Computed values

PbHg₂MgTe₄ (space group R3m, No. 160) / DFT (LDA) / me*: 0.10 m₀
CaMg₆Zn₆ (space group P6/mmm, No. 191) / DFT-r2SCAN / number of interstitial electrons per formula unit: 0.24
GdTbAg₂Se₄ (space group Cmm2, No. 35) / DFT-r2SCAN / me*: 0.40 m₀
MgCo₆Ge₆ (space group P6/mmm, No. 191) / DFT-r2SCAN / atomic volume: 13 Å³ per atom; vs expt.: volume 13.27 Å³/atom (diffraction)
melt-quenched amorphous O₀.₇₅W₀.₂₅, Na in an interstitial position, avg. over sites / DFT-r2SCAN (remark: the same calculation in HSE06 failed its lab check; a learned potential made the glass) / trap level Et − Ev (+/0): 2.54 eV
manganese aluminum (space group Pm3̄m, No. 221), parallel spins / PBEsol+SOC / net magnetic moment μ: 0.9 μB/atom
ordered HfSe₀.₅S₁.₅ (space group P3̄m1, No. 164), temp. 600 K / r²SCAN+rVV10 / phonon thermal conductivity along the a axis: 5.6 W m-1 K-1 / phonon thermal conductivity along b: 5.6 W m-1 K-1 / κL,c: 1.3 W m-1 K-1
MnRu₃Si₄ (space group P2₁, No. 4) / DFT-r2SCAN (remark: the magnetic order is undecided) / net magnetic moment μ: 0.4 μB/atom
ordered MgSe₀.₂S₀.₈ (space group I4/mmm, No. 139), S vacancy defect, Wyck. 4e, frac. coords [0, 0, 0.1] / DFT-HSE06 (remark: further charges may be stable) / trap level Et − Ev (2+/+): 2.20 eV / trap depth Ec − Et (2+/+): 1.32 eV / trap level Et − Ev (+/0): 2.51 eV / trap depth Ec − Et (+/0): 1.00 eV
Sr₃Co(CN)₃ (space group P6₃/m, No. 176), temp. 300 K / DFT-r2SCAN / 50% quantile of the κL-weighted phonon frequency distribution for a 100 nm grain size: 60 1/cm / 90% quantile of the κL-weighted phonon frequency distribution for a 100 nm grain size: 126 1/cm
Y₃NiPt₂Sn₃ (space group P6̄2m, No. 189) / DFT-r2SCAN / reflectance dip wavelength: 480 nm / dip reflectivity R_dip: 42 %
Rh₃InBi₂ (space group P6̄m2, No. 187) / rev-vdW-DF2 / ρ: 11.21 g/cm^3 / formation energy ΔEcp relative to the most competing phases: 90 meV atom⁻¹ / DOS at the Fermi level: 0.53 per eV per atom
NaCaMgCrSi₄O₁₂ (space group C2, No. 5) / r²SCAN+U / magnetization: 0.16 T
GeSb₆S₁₀ (space group R3̄m, No. 166), +3% isotropic strain within the (0001) plane / rev-vdW-DF2 / atomic volume: 24 Å³ per atom
MgCuP (space group Pnma, No. 62) / HSE06 + SOC / S_undoped(300 K): -32 μV/K / S_undoped(600 K): -33 μV/K / S_undoped(900 K): -30 μV/K
NaPuWO4(SO4) (space group I-4) / DFT-r2SCAN / distance between the nearest sulfur and oxygen atoms: 1.49 Å / distance between the nearest tungsten and oxygen atoms: 1.78 Å / distance between the nearest plutonium and oxygen atoms: 2.39 Å / distance between the nearest sodium and oxygen atoms: 2.48 Å
Pd₅Cu₂Au₅ (space group C2/m, No. 12) / DFT-r2SCAN / optical reflectivity R at 450 nm: 52 % / optical reflectivity R at 550 nm: 57 % / optical reflectivity R at 633 nm: 61 % / optical reflectivity R at 650 nm: 62 %
nickel carbide (space group P6₃22, No. 182) / DFT-r2SCAN / shear modulus G: 80.2 GPa / modulus of elasticity: 216 GPa / Poisson's coefficient ν: 0.35 / ρ: 8.17 g/cm^3 / bulk modulus B: 232 GPa / Ranganathan–Ostoja-Starzewski anisotropy index: 0.19; vs expt.: Ni3C (R-3c): density 7.957 g/cm³ (298 K)
Ta₄SnC₂As (space group P6̄m2, No. 187) / DFT-r2SCAN / density of states at the Fermi energy including spin-orbit interaction: 0.34 per eV per atom
Y₂CoF₈ (001) (space group C2/m, No. 12), terminated by F over 2 F, from the bulk band edges / DFT-HSE06 / surface electron affinity χ: 2.5 eV
TaMoSi₂ (space group Pmm2, No. 25) / DFT-PBEsol / bulk modulus B0: 202 GPa
hcp nickel, under +0.75% shear between [0001] and [11̄00] / rMS-RPBEl / net magnetic moment μ: 0.7 μB/atom; vs expt.: unstrained Ni (Fm-3m): saturation moment per atom 0.6 μB (bulk value)
V3FeRu2 (space group P4/mmm) / DFT-r2SCAN / electronic density of states at the Fermi level N(EF): 1.03 per eV per atom
WMo₂Te₂Se₂S₂ (space group P3m1, No. 156) / r²SCAN+rVV10 / distance between the nearest tungsten and sulfur atoms: 2.44 Å / distance between the nearest molybdenum and selenium atoms: 2.53 Å / distance between the nearest molybdenum and tellurium atoms: 2.69 Å